We ran r²SCAN+rVV10 on GeTeSe (P21/m) (at 600 K) and found that its frequency below which heat is carried in 100 nm grains (50%) is 39 cm-1 and its frequency below which heat is carried in 100 nm grains (90%) is 106 cm-1.
When rubidium copper trifluoride (I4/mcm, no. 140) is calculated with r²SCAN and HSE06, the static permittivity is 6.
We ran HSE06 on corundum-type indium sulphide and found that its calculated band gap is 1.4 eV. Experiment gives In2S3 (beta, tetragonal, I41/amd) a band gap of 2.0 eV (single crystal, optical absorption).
When Mg3 N4 Sn1 Sr1 (Cm, no. 8) is calculated with r²SCAN, the strongest infrared line is 608 cm-1, the strongest infrared line's intensity is 1167 km/mol, the total infrared intensity is 7921 km/mol and the highest polar longitudinal frequency is 732 cm-1.
We ran r²SCAN on O8 Ru3 Ti1 (Immm, no. 71) and found that its mean on site force constant (Ti) is 183 N/m, its mean on site force constant (Ru) is 460 N/m and its mean on site force constant (O) is 227 N/m.
When an aluminum–vacancy defect pair (Al(Zn)–V(Te)) in zinc-blende ZnTe is calculated with HSE06 (remark: Al_Zn–v_Te can rearrange into a lower defect; shallow levels aren't counted), the highest stable charge is 3 e.
When As3 Cs1 Mg4 (P4/mmm, no. 123) is calculated with PBEsol, the mean electron mass is 0.34 m_e.
We ran r²SCAN on Mg1 O4 Pt1 Zn1 (Imma, no. 74) (at a temperature of 300 K) and found that its lattice thermal conductivity is 35 W/(m K), its isotopically pure lattice thermal conductivity is 36 W/(m K), its lattice thermal conductivity in 100 nm grains is 13 W/(m K), its lattice thermal diffusivity is 12 mm²/s, its isochoric heat capacity is 2.78 MJ/(m³ K) and its heat capacity weighted anharmonic linewidth percent of frequency is 0.83.
We ran r²SCAN+U on MnPuF6·3H2O (Cc, no. 9) and found that its energy above hull is 0.0 meV/atom and its density is 4.58 g/cm³.
We ran r²SCAN+rVV10 on Br6 K1 Na1 Tc1 (P-31c, no. 163) and found that its electron mass (in the ab plane) is 10 m_e and its electron mass (along c) is 18 m_e.
When Sn substituting for Ag in B11 TiAg (P4/nmm) (1 in 16) is calculated with r²SCAN, the lattice constant a is 2.914 Å, the lattice constant c is 8.146 Å, the mean distance from the doped site to its 12 nearest neighbours is 2.956 Å and the change in volume per atom is 0.945 %.
We ran r²SCAN+U on quadruple perovskite BiCu3Mn4O12 and found that its site moments (Cu) is -0.65 μB, its site moments (Mn) is 2.91 μB and its site moments (O) is -0.11 μB.
When substitutional vanadium on the cadmium site in Cd3 Se1 Te2 (Cc, no. 9) (site at 0 0.08 0, multiplicity 4, Wyckoff letter a) is calculated with r²SCAN+rVV10 with HSE06 band edges, the zero phonon line (hole capture at charge 0) is 0.91 eV, the relaxation energy (hole capture at charge 0) is 0.27 eV, the mean phonon energy (hole capture at charge 0) is 18 meV, the lower bound on the Huang Rhys factor (hole capture at charge 0) is 14.9, the classical barrier to nonradiative capture (hole capture at charge 0) is 0.39 eV and the emission peak if radiative (hole capture at charge 0) is 0.65 eV.
When Pd1 Pt6 Ti1 (P4/mmm, no. 123) (+2% biaxial strain parallel to (001)) is calculated with HSE06, the volume is 15 Å³/atom.
We ran r²SCAN on Al1 Ga3 Pt4 Y2 (P-4m2, no. 115) and found that its field gradient Vzz (Y) is 4.47 ×10²¹ V/m², its field gradient's asymmetry (Y) is 0.17, its field gradient Vzz (Al) is -1.16 ×10²¹ V/m², its field gradient's asymmetry (Al) is 0.00, its quadrupole coupling size (Al) is 4.12 MHz and its highest NQR line (Al) is 1.24 MHz.
We ran r²SCAN with HSE06's shift on a-Te66Ge34 (remark: a learned potential made the glass; this method failed a lab check: Tauc gap, between like materials) and found that its calculated Tauc gap is 0.474 eV.
When Cr1 Ni5 Rh2 (Pbam, no. 55) is calculated with r²SCAN, the energy of formation is 0.0 eV/atom.
When Ge1 N2 Sn1 (Ima2, no. 46) is calculated with HSE06, the calculated widest gap near the Fermi level is 1.222 eV and the calculated gap between filled and empty levels is 1.222 eV.
We ran HISS on P1 Sb2 Sc4 Si1 (P-3m1, no. 164) and found that its density of states within about 0.2 eV of the Fermi level is 0.260 states/eV per atom.
When Br1 H1 Mn1 O1 (C2/m, no. 12) is calculated with r²SCAN+U+rVV10, the energy of formation is -1.4 eV/atom.
We ran r²SCAN on Al5 Mn1 Ni2 Ti2 (P4/mbm, no. 127) and found that its nearest neighbours (Ni–Al) is 2.39 Å, its nearest neighbours (Ti–Ni) is 2.49 Å and its nearest neighbours (Mn–Al) is 2.69 Å.
When the 119Sn Mössbauer effect in Au3 Bi1 Sn4 Sr2 (P-4m2, no. 115) is calculated with r²SCAN, the mean isomer shift against CaSnO3 or SnO2 is 2.15 mm/s.
We ran r²SCAN+rVV10 on amorphous Sr39Ta31Zr30 oxide (remark: a learned potential made the glass; this method failed its lab check; its conductivities tend to be low) and found that its Allen-Feldman thermal conductivity (100 K) is 0.365 W/(m K), its Allen-Feldman thermal conductivity (150 K) is 0.479 W/(m K), its Allen-Feldman thermal conductivity (200 K) is 0.561 W/(m K), its Allen-Feldman thermal conductivity (250 K) is 0.619 W/(m K), its Allen-Feldman thermal conductivity (400 K) is 0.711 W/(m K) and its Allen-Feldman thermal conductivity (500 K) is 0.740 W/(m K).
We ran r²SCAN on Ga1 Pt12 Y3 (P4/mmm, no. 123) and found that its states at Fermi level with spin-orbit coupling is 0.69 per eV per atom.
When a-HfO2-Al2O3-ZrO2 (molar ratio 71.7:15.6:12.7) is calculated with r²SCAN+rVV10 (remark: a learned potential made the glass), the Cahill-Pohl minimum thermal conductivity at 300 K is 1.0 W/(m K), the Cahill-Pohl minimum thermal conductivity at high temperature is 1.1 W/(m K), the longitudinal speed of sound is 5.16 km/s and the transverse speed of sound is 2.72 km/s.
When the interface of KNbO3 with Ca0.5Sr0.5ZrO3 grown on Ca0.5Sr0.5ZrO3(001) is calculated with a dielectric-dependent hybrid + SOC (remark: this method failed a lab check: barrier for electrons), the electron barrier from the first layer into the second is 2.540 eV.
We ran G0W0 with spin-orbit coupling on Cd1 In1 Sb1 Te1 (R3m, no. 160) and found that its calculated band gap is 0.6 eV.
When Cu2 Ni3 Zn3 (Immm, no. 71) is calculated with vdW-DF3-opt1, the calculated band gap is 0.0 eV.
When C6H8CdCl2N2 (P2_1/m, no. 11) is calculated with r²SCAN+rVV10 shifted to the HSE06 gap, the onset of direct absorption at 1 per μm is 4.52 eV, the calculated onset above band gap is 0.31 eV, the onset of direct absorption at 10 per μm is 4.79 eV, the direct absorption at 589 nm is 0.00 per μm and the efficiency of an ideal solar cell 0.5 μm thick by direct absorption is 0.0 %.
When B2 Be1 O4 (I-4, no. 82) (temperature: 300, grain: 20) is calculated with Boltzmann equation in the hybrid HSE06, the mean lattice thermal conductivity at 300 K by the Boltzmann equation in HSE06 is 152.01 W/(m K), the lattice thermal conductivity in its worst direction at 300 K by the Boltzmann equation in HSE06 is 140.98 W/(m K), the ratio of the best direction's lattice thermal conductivity to the worst's at 300 K by the Boltzmann equation in HSE06 is 1.23, the mean width of the phonons, as a share of their frequency, at 300 K by the Boltzmann equation in HSE06 is 0.20 %, the share of the lattice thermal conductivity that is tunnelling between modes at 300 K by the Boltzmann equation in HSE06 is 0.07 % and the mean lattice thermal conductivity in HSE06 at 300 K in grains of 20 nm is 25.8 W/(m K).
We ran r²SCAN + SOC on MnFeCo2 (P4/mmm) and found that its orbital moments (spins along c, Co) is 0.054 μB and its orbital moments (spins along a, Co) is 0.054 μB.
When Mo7 W5 (P2/m, no. 10) is calculated with r²SCAN, the plasma frequency is 7.66 eV, the rms Fermi velocity is 8.70 ×10⁵ m/s, the resistivity times mean free path is 7.68 ×10⁻¹⁶ Ω m², the lowest plasma frequency is 7.63 eV, the highest plasma frequency is 7.68 eV and the resistivity times mean free path along best axis is 7.52 ×10⁻¹⁶ Ω m².